Compound; Symmetry; Method; Result; measured
tetragonal Cu₂MgSiTe₄; I-42m; HSE; "calculated minimum direct band gap 1.62 eV; calculated Eg (with SOC) 1.34 eV"; -
trigonal Li₃CeP₂; P-3m1; HSE; calculated minimum direct band gap 1.44 eV; -
orthorhombic Rb₃Fe₂Se₄; Pnma; HSE; calculated minimum direct band gap 2.45 eV; -
orthorhombic K₂AuSb; Cmcm; HSE; "calculated minimum direct band gap 1.59 eV; calculated Eg (with SOC) 1.38 eV; calculated smallest same-k valence-to-conduction gap with SOC 1.51 eV"; -
tetragonal magnesium gallate (MgGa₂O₄); P4₁22; HSE; "calculated minimum direct band gap 4.90 eV; calculated Eg (with SOC) 4.76 eV"; -
trigonal BaCaSn₂Te₂O₁₂; P-3; HSE; calculated minimum direct band gap 4.74 eV; -
trigonal copper(I) hexafluoroarsenate (CuAsF₆); P-31c; HSE; "calculated minimum direct band gap 1.59 eV; calculated Eg (with SOC) 1.55 eV; calculated smallest same-k valence-to-conduction gap with SOC 1.55 eV"; -
B1 quicklime; -; r²SCAN+rVV10; calculated minimum direct band gap 4.54 eV; smallest direct gap 7.08 eV (assigned to Γ though others put the least direct gap at X, at an unstated temperature)